Task: estimate the r2SCAN+SOC result for orthorhombic CoIrPd (space group Pmmn).
Answer: orbital moments (spins along a, Ir) 0.048 μB, orbital moments (spins along b, Co) 0.094 μB and orbital moments (spins along b, Ir) 0.020 μB

Q: What does r2SCAN+rVV10 give for SrUO2(TeO3)2 (space group C2/m)?
A: The field gradient Vzz (Sr) is 9.60 ×10²¹ V/m², the field gradient's asymmetry (Sr) is 0.77, the quadrupole coupling size (Sr) is 70.8 MHz, the highest NQR line (Sr) is 11.2 MHz, the field gradient Vzz (U) is 90.8 ×10²¹ V/m² and the field gradient's asymmetry (U) is 0.13.

Task: estimate the DFT-HSE06 result for monoclinic Ca$_2$Si$_5$N$_8$ (space group P2$_1$).
Answer: net moment 0.0 μB/atom

Q: What does r2SCAN+rVV10 give for monoclinic HfZr$_2$S$_6$ (space group C2/m)?
A: The rms displacement along one axis at 0 K (Hf) is 0.035 Å, the rms displacement along one axis at 0 K (Zr) is 0.041 Å and the rms displacement along one axis at 0 K (S) is 0.049 Å.

Q: What does HSE06, of the electrons alone, at long wavelengths give for nordenskiöldine (CaSn(BO$_3$)$_2$)?
A: The birefringence is 0.115 and the refractive index is 1.725.
Experimentally, it has a size of the birefringence of 0.118 (nordenskioldine) and a refractive index of 1.778 (nordenskiöldine, at 589 nm, in the basal plane).

Task: estimate the HSE06+SOC result for hole-type charge carriers in alpha-trilithium nitride.
Answer: highest power factor over relaxation time (300 K) 14 ×10¹⁰ W/(m K² s), highest power factor over relaxation time (600 K) 41 ×10¹⁰ W/(m K² s) and highest power factor over relaxation time (900 K) 70 ×10¹⁰ W/(m K² s)

Q: What does optB86b-vdW+SOC give for Pd7Ni (space group Fm-3m)?
A: The net moment is 0.3 μB/atom.

Task: estimate the r2SCAN+SOC result for Zr3Co2PtAl3 (space group P-62m).
Answer: orbital moments (spins along a, Co) 0.046 μB

Task: estimate the r2SCAN with HSE06 band edges result for a S vacancy defect (VS) in lisiguangite (BiCuPtS$_3$) (Wyckoff position 4a (0.24, 0.13, 0.91)).
Answer: transition level above valence band (0/-1) 1.13 eV, transition level below conduction band (0/-1) 0.15 eV, transition level above valence band (-1/-2) 1.18 eV and transition level below conduction band (-1/-2) 0.10 eV

Q: What does DFT-r2SCAN give for tetragonal Pd$_5$SnBi (space group P4/mmm)?
A: The states at Fermi level with spin-orbit coupling is 0.42 per eV per atom.

Task: estimate the HSE06+D3 result for chalcopyrite CdGeAs2 (space group I-42d).
Answer: computed band gap 0.7 eV
When it is measured, the band gap is 0.57 eV.

Task: estimate the r2SCAN+rVV10 result for Ba4La3YTe8 (space group R-3m).
Answer: reflectance (450 nm) 21 %, reflectance (550 nm) 11 %, reflectance (633 nm) 9 % and reflectance (650 nm) 9 %

Task: estimate the DFT-r2SCAN result for tetragonal PbGaF$_5$ (space group I4/m).
Answer: gap slope with pressure 10.5 meV/GPa, computed gap slope with log volume -0.63 eV, computed least direct gap slope with log volume -0.84 eV and hydrostatic bulk modulus 59.5 GPa

Q: What does DFT-r2SCAN give for Mn3FeN3 (space group P63/mmc)?
A: The field gradient Vzz (N) is -0.54 ×10²¹ V/m², the field gradient's asymmetry (N) is 0.60, the quadrupole coupling size (N) is 0.269 MHz and the highest NQR line (N) is 0.242 MHz.

Task: estimate the r2SCAN+U+rVV10 result for monoclinic CoO$_2$ (cobalt(IV) oxide) (space group C2/m).
Answer: Neel temperature 35 K, mean field temperature 69 K, Curie Weiss temperature -93 K, magnon bandwidth 44 meV, fastest magnon speed 16 km/s and slowest magnon speed 4.7 km/s

Q: What does r2SCAN+SOC give for hole-type charge carriers in rhombohedral BaAl$_2$Sb$_2$O$_7$ (space group R32)?
A: The Seebeck coefficient at 600 K (doping 1e+18 per cm³) is 728 μV/K, the Seebeck coefficient at 600 K (doping 1e+19 per cm³) is 530 μV/K, the Seebeck coefficient at 600 K (doping 1e+20 per cm³) is 335 μV/K and the Seebeck coefficient at 600 K (doping 1e+21 per cm³) is 163 μV/K.